Calculated properties

rutile SnO2, Ga_Sn–Zn_Sn pair by HSE06 hybrid DFT (remark: the host may rearrange around Ga_Sn–Zn_Sn(0)) -> association energy (Ga_Sn (q = 0) + Zn_Sn (q = 0) → (Ga_Sn-Zn_Sn) (q = 0), positive means attraction) 1.39 eV
Cu7Ge in Fm-3m, No. 225 by r2SCAN meta-GGA -> highest phonon energy ħω_max 31 meV
ilmenite NaNbO3 by rev-vdW-DF2 -> volume 12.9 Å3/atom; vs lab value: volume 12.83 Å³/atom (diffraction)
PaHBr6 in P-1, No. 2 by r2SCAN+rVV10 -> E(VB) − E(VB−1) 0.25 eV
CoFeBi2O8 in Cmmm, No. 65 by r2SCAN meta-GGA (remark: doubtful: two programs disagree under PBEsol) -> k (589 nm) 1.390
K2SiO3 in Cmce, No. 64 by HSE06 hybrid DFT -> calculated E_gap 6.08 eV
ZrCoCuSi2 in I-4m2, No. 119 by r2SCAN meta-GGA -> volume 13.8 Å3/atom
Mg2CrBr6 in C2/m by r2SCAN+U+rVV10 -> Néel temperature TN 8.6 K, mean-field ordering temperature 34 K, Weiss temperature θW 31 K, energy width of the spin-wave spectrum 9.2 meV, highest magnon speed 0.42 km/s, slowest spin-wave velocity vsw 0.11 km/s
NaSr2LaSe4 in P2/m, No. 10, under biaxial strain of -1.5% in the (001) plane, other dimensions fixed by r2SCAN meta-GGA (remark: without LO-TO splitting) -> ω_max(Γ) 186 cm⁻¹
Mo5Rh6Pd in Immm, No. 71 by r2SCAN meta-GGA -> mean Mo Bader volume 13.3 Å^3, mean Rh Bader volume 15.3 Å^3, mean Pd Bader volume 15.1 Å^3
Am3N2 in P-3m1, No. 164 by r2SCAN+rVV10 -> net magnetic moment μ 4.16 Bohr magnetons per atom
EuAg2Te2 in P-3m1, No. 164 by r2SCAN+rVV10 -> magnitude of the spin contribution to the europium magnetic moment in the presence of SOC 6.89 Bohr magnetons, net spin moment with SOC 6.98 μB per formula unit
MgFeIr2 in Fm-3m, No. 225 by PET-OMat-S (machine-learned potential) -> volume 14.2 Å3/atom
ZrSeF2 in I-4m2 by r2SCAN+rVV10 -> volume 20.5 Å3/atom
LaIr2Ge2 in I4/mmm by r2SCAN meta-GGA -> number of 4s electrons per germanium atom in filled states 1.3, mean energy of the filled germanium 4s states measured from the Fermi level -9.83 eV, number of 4p electrons per germanium atom in filled states 2.7, mean energy of the filled germanium 4p states measured from the Fermi level -4.26 eV
Tl4FeF6 in P4/mnc, No. 128 by r2SCAN+U -> net magnetic moment μ 0.00 Bohr magnetons per atom
RhSiTe in P21/c, No. 14 by r2SCAN meta-GGA -> stiffness coefficient c11 225 GPa, stiffness coefficient c12 71.4 GPa, stiffness coefficient c13 68.9 GPa, stiffness coefficient c22 286 GPa, stiffness coefficient c23 65.6 GPa, stiffness coefficient c33 226 GPa
Y3CoAlS7 in P63 by r2SCAN meta-GGA -> E_above_hull 29 meV/atom, cohesive energy (E_coh) 5.28 eV atom⁻¹, ρ 3.91 g/cm3
Ca3Rh4Si4 in I-43m, No. 217 by r2SCAN meta-GGA -> unscreened free-electron (Drude) plasma energy 2.49 eV, energy of the lowest-lying plasmon 14.18 eV, solar energy absorption of an opaque layer 45 %, VLT (10 nm film) 37 %, interband ε2 averaged over 800–2500 nm 42
Fe10O11 (100) in P-1, No. 2, O-terminated, with Fe and FeO beneath, from the bulk band edges by r2SCAN+U -> E_vac − E_CBM 3.30 eV
La2TiO5 (001) on a SrIn2P2 (0001) substrate by r2SCAN+rVV10 -> W_sep 1.28 J/m2, shortest film–substrate distance 2.06 angstrom, interface dipole potential step ΔV -1.61 eV
Sr3O(CO4) in I4/mcm, No. 140 by r2SCAN meta-GGA -> E_form -2.62 eV atom⁻¹
W3Fe in Fm-3m by r2SCAN meta-GGA (remark: not the ground state) -> calculated E_gap 0.00 eV
amorphous Al2O3-BaO-B2O3 (40.7 mol% Al2O3 and 7.4 mol% B2O3, balance BaO) by r2SCAN+rVV10 (remark: a learned potential made the glass) -> mass density 3.97 g/cm3
Ti2O3 in C2/c by r2SCAN+U -> calculated Eg^dir 0.88 eV
K4IBr3 in Cmmm, No. 65 by r2SCAN+rVV10 -> number of 3p electrons per potassium atom in filled states 6.0, K 3p-band center vs. VBM (occupied states) -11.99 eV, number of 5p electrons per iodine atom in filled states 5.7, I 5p-band center vs. VBM (occupied states) -0.47 eV, number of 4p electrons per bromine atom in filled states 5.8, Br 4p-band center vs. VBM (occupied states) -0.99 eV
La2IrZn3Ge4 in P-4m2, No. 115, 193Ir Mössbauer parameters by r2SCAN meta-GGA -> isomer shift at Ir nuclei with respect to a metallic Ir absorber -0.49 mm/s
CrTiN2 in R-3m by r2SCAN, harmonic -> lowest zone-centre optical mode frequency calculated with r2SCAN (negative if imaginary) 200 cm⁻¹, max. phonon frequency at q = 0 (r2SCAN, without NAC) 646 cm⁻¹, r2SCAN frequency of the softest cell-doubling mode (imaginary shown as negative) 161 cm⁻¹, max. imag. phonon freq. (r2SCAN, listed as negative, 0 if none) 0 cm⁻¹, maximum phonon frequency (r2SCAN) 646 cm⁻¹, average phonon frequency (r2SCAN) 395 cm⁻¹
CsMg3ZnP3 in Pmm2, No. 25 by r2SCAN meta-GGA -> mean Cs Bader volume 38.7 Å^3, mean Mg Bader volume 6.4 Å^3, mean Zn Bader volume 16.6 Å^3, mean P Bader volume 39.7 Å^3
amorphous Se53As47 by r2SCAN+rVV10 (remark: a learned potential made the glass) -> mass density 4.409 g/cm3, Young's modulus of elasticity 14.745 GPa, average coordination number 2.467, average distance between bonded atoms 2.435 angstrom, formation energy -0.024 eV atom⁻¹
Ni2Pd3 in I4/mmm, double counting: fixed, kelvin: 600 by PBEsol+DMFT at 600 K with a fixed double counting, paramagnetic -> energy gap from paramagnetic DMFT 0.0 eV, largest long-lived local moment along one axis in paramagnetic DMFT 0.70 Bohr magnetons, largest DMFT instantaneous on-site magnetic moment (z component) 1.06 Bohr magnetons
TaV5W6 in Immm, No. 71 by r2SCAN meta-GGA -> E_form -0.06 eV atom⁻¹